r2SCANh, of the electrons alone, at long wavelengths gives sillenite bismuth silicon oxide an optical anisotropy Δn of 0.000 and a RI of 2.310. In the lab, Bi12SiO20 (I23) shows a refractive index of 2.54.